Experiment gives BaEr2ZnO5 (Pnma) a volume of 13.61 Å³/atom (diffraction). According to r2SCANh, BaEr2ZnO5 (Pnma, No. 62) has an average volume per atom of 13 Å³ per atom.
According to r²SCAN, Hf2ZrSb (Cmcm, No. 63) has an average volume per atom of 23 Å³ per atom.